Simulation summary

With LDA, we obtain for Cs2SnCl2I2 (I4/mmm, no. 139) an atomic volume of 38.7 Å3/atom.
Calculations on In2GaSn (P4/mmm, no. 123) with r²SCAN yield an atomic volume of 24.7 Å3/atom.
Calculations on LaPdSn4 (Cmcm, no. 63) with r²SCAN yield an atomic volume of 25.8 Å3/atom.
With HSE06, we obtain for SnGeSiO6 (P312, no. 149) (-4.5% isotropic strain within the (0001) plane) an atomic volume of 9.0 Å3/atom.
With PBEsol, we obtain for BeCr2N3 (Cmc21, no. 36) an atomic volume of 8.6 Å3/atom.
With r²SCAN+rVV10, we obtain for ordered SnSe0.5S0.5 (Pmc21, no. 26) an atomic volume of 25.9 Å3/atom.
With PET-MAD-S 1.6 (machine-learned potential), we obtain for Sr2MgSb2 (Cmc21, no. 36) (under uniaxial strain of -2.4% in the [001] direction) an atomic volume of 33.7 Å3/atom.
When CoGa3 (P42/mnm) is measured, the volume is 15.60 Å³/atom (diffraction). Calculations on CoGa3 (P42/mnm) with r²SCAN yield an atomic volume of 15.3 Å3/atom.
With rVV10, we obtain for CSe2 (P42/mnm, no. 136) (at a pressure of 2 GPa) an atomic volume of 25.2 Å3/atom.
Calculations on Pu4PI5 (C2/m, no. 12) with r²SCAN+rVV10 yield an atomic volume of 34.8 Å3/atom.
With r²SCAN+rVV10, we obtain for Ba4Zr3O10 (I4/mmm, no. 139) an atomic volume of 15.6 Å3/atom.
With r²SCAN, we obtain for Mn14FeCo (P4/mmm, no. 123) an atomic volume of 13.8 Å3/atom.
With r²SCAN, we obtain for ordered GaP0.5As0.5 (R-3m, no. 166) an atomic volume of 21.7 Å3/atom.
Calculations on ZrTiSi2O8 (I-4m2) with r²SCAN yield an atomic volume of 10.4 Å3/atom.
As measured, TaS3 (P21/m) has a volume of 18.55 Å³/atom (293 K, diffraction). Calculations on TaS3 (Pnma, no. 62) with vdW-DF3-opt2 yield an atomic volume of 17.9 Å3/atom.
Calculations on HfNbSnC (P63mc, no. 186) with r²SCAN yield an atomic volume of 16.5 Å3/atom.